* KTaBr6 (#216): r²SCAN+rVV10 energy above hull 26 meV/atom, cohesive energy 3.55 eV/atom, density 4.20 g/cm³, formation energy with spin-orbit coupling -1.276 eV/atom
* Hf3Ni3Sb4 (I-43d): DFT-r2SCAN energy above hull 47 meV/atom, cohesive energy 4.93 eV/atom, density 10.76 g/cm³, formation energy with spin-orbit coupling -0.599 eV/atom
* Cd2NpMoO8 (Cmmm): r²SCAN+U energy above hull 78 meV/atom, density 7.11 g/cm³
* Cs2RbNpO5 (#71): DFT-r2SCAN energy above hull 5 meV/atom, cohesive energy 4.68 eV/atom, density 5.72 g/cm³, formation energy with spin-orbit coupling -2.425 eV/atom
* KBaAsS3 (#14): r²SCAN+rVV10 energy above hull 0.0 meV/atom, cohesive energy 3.96 eV/atom, density 3.44 g/cm³
* Na2PbTeO6 (#34): DFT-r2SCAN energy above hull 0.0 meV/atom, cohesive energy 3.83 eV/atom, density 6.02 g/cm³, formation energy with spin-orbit coupling -1.365 eV/atom
* Ac3Cu2MnO9 (P-3m1): r²SCAN+U energy above hull 2 meV/atom, density 9.18 g/cm³, formation energy with spin-orbit coupling -2.560 eV/atom
* Ca(VO)2(PO4)2·4H2O (#1): r²SCAN+U energy above hull 0.0 meV/atom, density 2.86 g/cm³
* SrSn(IO3)6 (#148): DFT-r2SCAN energy above hull 0.0 meV/atom, cohesive energy 3.19 eV/atom, density 5.52 g/cm³, formation energy with spin-orbit coupling -0.725 eV/atom
* LuNiF6 (C2/m): r²SCAN+U energy above hull 70 meV/atom, density 4.99 g/cm³
* PuI2Cl6 (#15): r²SCAN+rVV10 energy above hull 82 meV/atom, cohesive energy 2.83 eV/atom, density 3.86 g/cm³, formation energy with spin-orbit coupling -1.244 eV/atom
* CuIrF6 (#15): r²SCAN+U energy above hull 0.0 meV/atom, density 6.32 g/cm³, formation energy with spin-orbit coupling -1.773 eV/atom
* RaAlH5 (#33): DFT-r2SCAN energy above hull 0.0 meV/atom, cohesive energy 2.80 eV/atom, density 4.88 g/cm³, formation energy with spin-orbit coupling -0.412 eV/atom
* MgFeTiO4 (#76): r²SCAN+U energy above hull 14 meV/atom, density 4.21 g/cm³
* Ba2NdBiO6 (#12): DFT-r2SCAN (remark: 4f levels left out) energy above hull 0.0 meV/atom, density 7.19 g/cm³, formation energy with spin-orbit coupling -2.546 eV/atom
* cotunnite (PbCl2) (#62): r²SCAN+rVV10 energy above hull 0.0 meV/atom, cohesive energy 3.37 eV/atom, density 5.97 g/cm³, formation energy with spin-orbit coupling -1.356 eV/atom [experiment: cohesive energy = 797.8 kJ/mol, or 2.756 eV per atom (standard enthalpy of atomisation at 298 K), density = 5.98 g/cm³ (cotunnite), formation enthalpy = -359.5 kJ/mol (at 298 K)]
* Tl3Np2PuS6 (#12): r²SCAN+rVV10 energy above hull 0.0 meV/atom, cohesive energy 4.76 eV/atom, density 7.81 g/cm³, formation energy with spin-orbit coupling -1.426 eV/atom
* Cs2In4O7 (#162): DFT-r2SCAN energy above hull 21 meV/atom, cohesive energy 4.11 eV/atom, density 6.55 g/cm³
* SnGeO3 (#14): r²SCAN+rVV10 energy above hull 128 meV/atom, cohesive energy 4.83 eV/atom, density 4.53 g/cm³, formation energy with spin-orbit coupling -1.609 eV/atom
* C16H10S2 (#2): r²SCAN+rVV10 energy above hull 314 meV/atom, cohesive energy 5.26 eV/atom, density 1.43 g/cm³
* Rb2USe3S (#71): r²SCAN+rVV10 energy above hull 50 meV/atom, cohesive energy 4.06 eV/atom, density 4.78 g/cm³, formation energy with spin-orbit coupling -1.390 eV/atom
* K2NaAgCl4 (#74): r²SCAN+rVV10 energy above hull 27 meV/atom, cohesive energy 3.25 eV/atom, density 2.89 g/cm³
* NaInTe (#63): r²SCAN+rVV10 energy above hull 7 meV/atom, cohesive energy 2.80 eV/atom, density 4.69 g/cm³, formation energy with spin-orbit coupling -0.705 eV/atom
* NpNbO4 (#15): DFT-r2SCAN energy above hull 0.0 meV/atom, cohesive energy 6.97 eV/atom, density 8.19 g/cm³, formation energy with spin-orbit coupling -3.241 eV/atom
* Ba3Be2O5 (#14): DFT-r2SCAN energy above hull 10 meV/atom, cohesive energy 5.67 eV/atom, density 5.11 g/cm³
* Zn3Al2Se6 (R3): DFT-r2SCAN energy above hull 21 meV/atom, cohesive energy 3.35 eV/atom, density 4.56 g/cm³
* La4NiPd (#124): DFT-r2SCAN energy above hull 79 meV/atom, cohesive energy 4.40 eV/atom, density 7.08 g/cm³
* La6TcI10 (P-1): r²SCAN+rVV10 energy above hull 4 meV/atom, cohesive energy 4.22 eV/atom, density 5.16 g/cm³, formation energy with spin-orbit coupling -1.467 eV/atom
* Cs4SBrF (#11): r²SCAN+rVV10 energy above hull 90 meV/atom, cohesive energy 3.10 eV/atom, density 3.86 g/cm³
* CuZnPdO4 (#74): r²SCAN+U energy above hull 0.0 meV/atom, density 6.52 g/cm³
* AgInS2 (Pna21): DFT-r2SCAN energy above hull 0.0 meV/atom, cohesive energy 3.37 eV/atom, density 4.83 g/cm³ [experiment: AgInS2 (chalcopyrite, I-42d): density = 5 g/cm³ (X-ray)]
* AgCu2F6 (#12): r²SCAN+U energy above hull 21 meV/atom, density 5.05 g/cm³